DFT results

Within MACE-MPA-0 (machine-learned potential), HfNi6Zn (P-6m2) is found to have an atomic volume of 12.3 Å3/atom.
When unstrained NbSiAs (P4/nmm) is measured, the volume is 16.04 Å³/atom (diffraction). Within HSE03, tetragonal NbSiAs (P4/nmm, #129) (-1% (110) biaxial strain) is found to have an atomic volume of 15.7 Å3/atom.
Within r2SCAN meta-GGA, tetragonal Hf5N4 (hafnium nitride) (I4/m, #87) is found to have an atomic volume of 12.8 Å3/atom.
CsBaBiI6 (P312) was studied in r2SCAN+rVV10, where its atomic volume equals 53.6 Å3/atom.
orthorhombic CaGa2B2O7 (Cmcm, #63) was studied in r2SCAN meta-GGA, where its atomic volume equals 11.0 Å3/atom.
monoclinic Fe2PS3 (Pm, #6) was studied in r2SCAN meta-GGA, where its atomic volume equals 13.6 Å3/atom.
monoclinic SrCaMoTe4 (strontium calcium molybdenum telluride) (P2/m, #10) was studied in r2SCAN meta-GGA, where its atomic volume equals 32.5 Å3/atom.
tetragonal intermetallic RuCuAl4 (P4/mmm, #123) (+0.75% (001) biaxial strain) was studied in DFT-LDA, where its atomic volume equals 16.0 Å3/atom.
Within r2SCAN meta-GGA, tetragonal intermetallic CoRh4Al5 (P4/mmm, #123) is found to have an atomic volume of 12.9 Å3/atom.
Experimentally, TmPt2 (Fd-3m) has a volume of 17.97 Å³/atom (diffraction). Within DFT-LDA, cubic Laves phase TmPt2 is found to have an atomic volume of 17.4 Å3/atom.
orthorhombic Ac2FeSbO7 (Imma, #74) was studied in r2SCAN+U, where its atomic volume equals 14.3 Å3/atom.
Within r2SCAN meta-GGA, cubic intermetallic Pt7Al (Fm-3m, #225) is found to have an atomic volume of 15.1 Å3/atom.